When monoclinic BClBrI (#11) (at 3 gigapascals) is calculated with rVV10, the cell volume per atom is 26.1 Å^3/atom.
We ran PET-OMat-S (machine-learned potential) on hexagonal Sc3RuGa2Zn3 (#189) and found that its cell volume per atom is 17.7 Å^3/atom.
We ran MACE-MPA-0 (machine-learned potential) on tetragonal Na2AgAsO4 (#82) and found that its cell volume per atom is 15.0 Å^3/atom.
We ran DFT (r2SCAN) on Mn8Si2B3 (Pmmn) and found that its cell volume per atom is 10.8 Å^3/atom.
We ran DFT (r2SCAN) on PbSi2Ge3 (C2221) and found that its cell volume per atom is 24.1 Å^3/atom.
When monoclinic Ba3P14 (#14) is calculated with DFT (r2SCAN), the cell volume per atom is 25.9 Å^3/atom. Measurements on it find a volume of 24.94 Å³/atom (diffraction).
We ran r2SCAN+rVV10 on rhombohedral Sb8Te9 (#166) and found that its cell volume per atom is 32.5 Å^3/atom. In the lab, Sb8Te9 (R-3m) shows a volume of 31.85 Å³/atom (293 K, diffraction).
When rhombohedral Rh2AgSn4 (#166) is calculated with DFT (r2SCAN), the cell volume per atom is 21.2 Å^3/atom.